First-principles data

SrSbO2Br (P21/m, No. 11)
functional: optB88-vdW
hole mass (harmonic mean over directions): 1.035 m_e

La2ZnPdO6 (P21/c, No. 14), vanadium substitutional on zinc
functional: r2SCAN with HSE06 band edges
remark: further charges may be stable
transition level above valence band (+3/+2): 1.58 eV
transition level below conduction band (+3/+2): 1.35 eV
transition level above valence band (+2/+1): 2.00 eV
transition level below conduction band (+2/+1): 0.94 eV

KPbPu2Cl8 (Pmmm, No. 47)
functional: r2SCAN+rVV10
volume: 27.4 Å³/atom

Hf2CoCuGe2 (P3m1, No. 156)
functional: DFT (r2SCAN)
bulk modulus: 155 GPa

Cr2P (P-62m, No. 189)
functional: DFT (r2SCAN)
volume: 13.2 Å³/atom
experimental value: Cr2P (Imm2): volume 12.10 Å³/atom (diffraction)

Ba3SrC6 (P1)
functional: r2SCAN+rVV10
formation energy: -0.15 eV/atom

Rb3ScBi2 (Ibam)
functional: r2SCAN+rVV10 shifted to the HSE06 gap
refractive index at 589 nm (along a): 3.44
refractive index at 589 nm (along b): 3.41
refractive index at 589 nm (along c): 3.09

Ru2NiAl2 (I4mm, No. 107), neutral vacancy on the aluminum sublattice (V_Al) (8-fold site), 25 atoms/cell
functional: DFT (r2SCAN)
density of states within about 0.4 eV of the Fermi level: 1.035 states/eV per atom

RaSrCu3AmO7 (Pmm2, No. 25)
functional: r2SCAN+U
mean Bader basin volume (Ra): 24.4 Å³
mean Bader basin volume (Sr): 17.0 Å³
mean Bader basin volume (Cu): 10.6 Å³
mean Bader basin volume (Am): 15.4 Å³
mean Bader basin volume (O): 12.3 Å³

Au5Sn2Sb2 (C2/m, No. 12), (010) face, 8.9-Å-thick slab
functional: DFT-PBEsol
remark: doubtful: the cells may differ in a second way, such as a distortion that only some of them made, so their differences needn't come from the stated change
work function: 4.53 eV

ZnTa2O6 (C2, No. 5)
functional: DFT-PBEsol
formation energy: -2.53 eV/atom

SrCa(CO3)2 (C2/c, No. 15)
functional: DFT (r2SCAN)
energy above hull: 15 meV/atom
cohesive energy: 6.05 eV/atom
density: 3.29 g/cm³

corundum-type Ga2O3, under uniaxial strain of +4.5% in the [1-100] direction, other dimensions fixed
functional: DFT (r2SCAN)
computed band gap: 2.99 eV
experimental value: unstrained Ga2O3 (α, corundum, R-3c): band gap 5.1 eV

NaLi2PSe4 (I-42m)
functional: DFT (r2SCAN)
distance to the next valence band: 0.06 eV

VOBr2 (Immm), sheet, 1 layer
functional: rVV10
cleavage energy: 0.33 J/m2

BaPtSb (P63/mmc, No. 194)
functional: r2SCAN+rVV10
colour CIELAB (L*): 74
colour CIELAB (a*): -1
colour CIELAB (b*): 11
colour CIELAB (C*): 11

Fe3Co2Al3 (R3m, No. 160)
functional: DFT (r2SCAN)
magnetic moment: 0.00 μB/atom

amorphous aluminum-magnesium-oxygen (28.6 at.% Al, 14.3 at.% Mg and 57.1 at.% O), zirconium substitutional on aluminum (Zr_Al)
functional: hybrid DFT (HSE06)
remark: this method missed its lab check; a learned potential made the glass; only 3 of 6 sites gave a value
standard deviation over sites of the vertical level above valence band (charge -1 to 0): 0.30 eV

orthorhombic Ta3N5, vacancy on the tantalum sublattice (V_Ta), Wyckoff site 4c, atomic coordinates 0, 0.2, 0.25
functional: r2SCAN with HSE06 band edges
transition level above valence band (+1/0): 1.39 eV
transition level below conduction band (+1/0): 0.85 eV
transition level above valence band (0/-5): 1.58 eV
transition level below conduction band (0/-5): 0.66 eV

Ba6PdAgAu2 (R3, No. 146)
functional: DFT (r2SCAN)
bulk modulus: 19 GPa

LaScO3–Na0.5K0.5TaO3 heterointerface, strained to Na0.5K0.5TaO3 (001)
functional: a dielectric-dependent hybrid + spin-orbit coupling
hole barrier from the first layer into the second: 0.216 eV
computed first layer's gap: 6.21 eV
computed second layer's gap: 3.95 eV

Na2BiInCl6 (R3)
functional: r2SCAN+rVV10
quadrupole coupling size (In): 28.4 MHz
highest NQR line (In): 4.73 MHz

BSe (Fmm2, No. 42)
functional: hybrid DFT (HSE06)
computed layer band gap: 3.47 eV

Cd(0001) on Si-ended CoSi(111) (FeSi structure)
functional: r2SCAN+rVV10
work of separation: 1.85 J/m²
work of adhesion (at most twice the metal's surface energy): 0.92 J/m²
contact angle: 0 degrees
spacing: 1.71 Å

Al3GaP2AsSb (Pmm2, No. 25)
functional: PET-MAD-S 1.6+D3(BJ) (machine-learned potential)
shear modulus (Hill average): 39.06 GPa
Young's modulus (Hill average): 98.55 GPa
highest zone-centre vibration of the computed cell: 406.6 cm⁻¹
energy of mixing from Ga4P2AsSb and Al4P2AsSb in the Pmm2 structure: 11.86 meV/atom
Poisson's ratio (Hill average): 0.262
Vickers hardness (empirical estimate): 5.898 GPa

CaSc2Te4 (P2/m, No. 10), electron transport
functional: r2SCAN + spin-orbit coupling
remark: The undoped crystal's own electrons and holes change the coefficient by 10 μV/K or more up to 10¹⁸ per cm³ at 300 K, up to 10¹⁹ at 600 K and up to 10²⁰ at 900 K, and the second set's often at heavier doping and lower temperature too. Those values hang on the gap, and on giving electrons and holes the same relaxation time. r2SCAN usually makes a gap too narrow. HSE06 gives these bands a gap of 0.54 eV
Seebeck coefficient at 300 K (doping 1e+18 per cm³): -396 μV/K
Seebeck coefficient at 300 K (doping 1e+19 per cm³): -268 μV/K
Seebeck coefficient at 300 K (doping 1e+20 per cm³): -116 μV/K
Seebeck coefficient at 300 K (doping 1e+21 per cm³): -40 μV/K

RhPd14Ag (Amm2)
functional: r2SCAN + spin-orbit coupling
magnetic anisotropy constant: 0.12 MJ/m³
spin magnetisation: 0.34 T

RhGa/O-terminated diamond (111) contact
functional: DFT (r2SCAN)
interface energy: -3.08 J/m²

Ca4AsS2Br (I4/mmm, No. 139)
functional: r2SCAN+rVV10 shifted to the HSE06 gap
refractive index at long wavelengths: 2.31
electronic permittivity: 5.35
refractive index at 589 nm: 2.55
birefringence at long wavelengths: 0.010
birefringence at 589 nm: 0.065
onset of direct absorption at 1 per μm: 2.26 eV

CsRbK2Se2 (P4mm)
functional: DFT-PBEsol
lowest optical phonon at the zone centre (negative if imaginary): 35.71 cm⁻¹
mean electronic relative permittivity: 3.836
long-wavelength refractive index (mean over directions): 1.958
birefringence (extraordinary less ordinary index): 0.041

K3EuSb2O6 (P-3m1)
functional: r2SCAN shifted to the HSE06 gap
refractive index at long wavelengths: 1.81
electronic permittivity: 3.29
refractive index at 589 nm: 1.88
birefringence at long wavelengths: 0.082
birefringence at 589 nm: 0.111
Abbe number: 12

C16H17NO2S (P21, No. 4)
functional: r2SCAN+rVV10 shifted to the HSE06 gap
refractive index at long wavelengths: 1.74
electronic permittivity: 3.02
refractive index at 589 nm: 1.78
birefringence at long wavelengths: 0.217
birefringence at 589 nm: 0.245
Abbe number: 27